Calculated properties

rev-vdW-DF2 gives orthorhombic ScSF [Pmmn, No. 59] an average volume per atom of 18.6 Å³/atom. r2SCAN predicts that monoclinic Ca₂InGa₂ intermetallic [C2/m, No. 12] has an average volume per atom of 24.9 Å³/atom. r2SCAN predicts that tetragonal Pd₇InAs₂ (palladium indium arsenide) [I4/mmm, No. 139] has an average volume per atom of 16.4 Å³/atom. r2SCAN+rVV10 predicts that YAl3S6 [Pa-3] has an average volume per atom of 22.5 Å³/atom. r2SCAN predicts that hexagonal Y₂Ir₃Si (yttrium iridium silicide) [P6₃/mmc, No. 194] has an average volume per atom of 17.3 Å³/atom. r2SCAN gives hexagonal Nd₂AuZnSi₂ (neodymium gold zinc silicide) [P6̄m2, No. 187] (at 2 GPa) an average volume per atom of 22.0 Å³/atom. r2SCAN+U gives cobalt ludwigite (Co₃O₂(BO₃)) an average volume per atom of 9.2 Å³/atom. Measurements on it find a volume of 9.17 Å³/atom (diffraction). PET-MAD-S 1.6 (machine-learned potential) predicts that AlB2N3 [Cmc21] (at 12 GPa) has an average volume per atom of 6.9 Å³/atom. r2SCAN predicts that orthorhombic Nb₃V₃C₄ (niobium vanadium carbide) [Amm2, No. 38] has an average volume per atom of 10.8 Å³/atom. r2SCAN gives orthorhombic Ag₂SnSeTe₂ [Cmc2₁, No. 36] an average volume per atom of 31.6 Å³/atom. r2SCAN+U predicts that Sr2MnTeO6 [P21/c] has an average volume per atom of 13.0 Å³/atom. r2SCAN gives trigonal Ba₃Hf₂ZrO₉ (barium hafnium zirconium oxide) [P3̄m1, No. 164] an average volume per atom of 14.7 Å³/atom. r2SCAN gives orthorhombic V₃CrB₂ (vanadium chromium boride) [Amm2, No. 38] an average volume per atom of 10.2 Å³/atom. mBEEF gives trigonal V₂O (vanadium oxide) [P3̄m1, No. 164] an average volume per atom of 10.4 Å³/atom. r2SCAN+rVV10 gives monoclinic FeTa₂S₆ (iron tantalum sulfide) [C2/m, No. 12] an average volume per atom of 19.2 Å³/atom. r2SCAN gives ScPt2In [P4/mmm] an average volume per atom of 17.6 Å³/atom.